First-principles data

We ran r2SCAN on Ho2Ni2Pb (Cmmm) and found that its G is 30.3 GPa, its Young's modulus E is 81.3 GPa, its Poisson's ratio is 0.34, its crystallographic density Dx is 10.7 g/cm³, its bulk modulus (K) is 84.4 GPa and its universal anisotropy index A^U is 2.0.

When AgSnTeO6 (C2/c) is calculated with r2SCAN, the G is 42.2 GPa, the Young's modulus E is 111 GPa, the Poisson's ratio is 0.31, the crystallographic density Dx is 6.41 g/cm³, the bulk modulus (K) is 82.4 GPa and the universal anisotropy index A^U is 1.4.

When Y5AgTe4 (I4/m) is calculated with r2SCAN+rVV10, the G is 33.7 GPa, the Young's modulus E is 85.9 GPa, the Poisson's ratio is 0.28, the crystallographic density Dx is 6.19 g/cm³, the bulk modulus (K) is 63.8 GPa and the universal anisotropy index A^U is 1.8.

When DyPtSi (Pnma) is calculated with r2SCAN, the G is 68.5 GPa, the Young's modulus E is 177 GPa, the Poisson's ratio is 0.29, the crystallographic density Dx is 11.5 g/cm³, the bulk modulus (K) is 140 GPa and the universal anisotropy index A^U is 0.27.

We ran r2SCAN on ScInS2 (P63/mmc) and found that its G is 30.5 GPa, its Young's modulus E is 76.6 GPa, its Poisson's ratio is 0.25, its crystallographic density Dx is 4.13 g/cm³, its bulk modulus (K) is 52.0 GPa and its universal anisotropy index A^U is 0.18.

When Nb3Mo13 (Pm-3m) is calculated with r2SCAN, the G is 115 GPa, the Young's modulus E is 300 GPa, the Poisson's ratio is 0.31, the crystallographic density Dx is 9.90 g/cm³, the bulk modulus (K) is 256 GPa and the universal anisotropy index A^U is 0.36.

When Fe6CoRh (P4/mmm) is calculated with r2SCAN, the G is 92.0 GPa, the Young's modulus E is 239 GPa, the Poisson's ratio is 0.30, the crystallographic density Dx is 8.57 g/cm³, the bulk modulus (K) is 200 GPa and the universal anisotropy index A^U is 0.35.

We ran r2SCAN on La2AgZn3Al4 (P-4m2) and found that its G is 48.6 GPa, its Young's modulus E is 121 GPa, its Poisson's ratio is 0.24, its crystallographic density Dx is 5.65 g/cm³, its bulk modulus (K) is 78.8 GPa and its universal anisotropy index A^U is 0.33.

We ran r2SCAN on Mg2Pt3Ge (R-3m) and found that its G is 65.1 GPa, its Young's modulus E is 172 GPa, its Poisson's ratio is 0.32, its crystallographic density Dx is 11.8 g/cm³, its bulk modulus (K) is 158 GPa and its universal anisotropy index A^U is 0.95.

We ran r2SCAN on Li24RuNb7O32 (R3m) and found that its G is 65 GPa and its Young's modulus E is 161 GPa.

We ran r2SCAN on Zr6IrSb2 (P-62m) and found that its G is 67.8 GPa, its Young's modulus E is 173 GPa, its Poisson's ratio is 0.27, its crystallographic density Dx is 8.30 g/cm³, its bulk modulus (K) is 126 GPa and its universal anisotropy index A^U is 0.11.

When V(PO4)F (P-1) is calculated with r2SCAN+U, the G is 45.4 GPa, the Young's modulus E is 112 GPa, the Poisson's ratio is 0.23, the crystallographic density Dx is 3.29 g/cm³, the bulk modulus (K) is 65.7 GPa and the universal anisotropy index A^U is 3.7.

When Na2AuP (Cmcm) is calculated with r2SCAN, the G is 17 GPa and the Young's modulus E is 44 GPa.

We ran r2SCAN on W2C (Pnnm) and found that its G is 176 GPa, its Young's modulus E is 452 GPa, its Poisson's ratio is 0.29, its crystallographic density Dx is 16.9 g/cm³, its bulk modulus (K) is 351 GPa and its universal anisotropy index A^U is 0.16. Experiment gives W2C (P-31m) a Poisson's ratio of 0.286 (polycrystal). Experiment gives W2C (hexagonal) a density of 17.15 g/cm³ (X-ray). Experiment gives W2C (phase not stated) a Young's modulus of 420.58 GPa.

When La6CN2 (C2/m) is calculated with r2SCAN+rVV10, the G is 13.5 GPa, the Young's modulus E is 36.6 GPa, the Poisson's ratio is 0.36, the crystallographic density Dx is 6.10 g/cm³, the bulk modulus (K) is 41.9 GPa and the universal anisotropy index A^U is 10.

When ZrFe2CP (Cmcm) is calculated with r2SCAN, the G is 88.1 GPa, the Young's modulus E is 225 GPa, the Poisson's ratio is 0.28, the crystallographic density Dx is 6.74 g/cm³, the bulk modulus (K) is 165 GPa and the universal anisotropy index A^U is 0.52.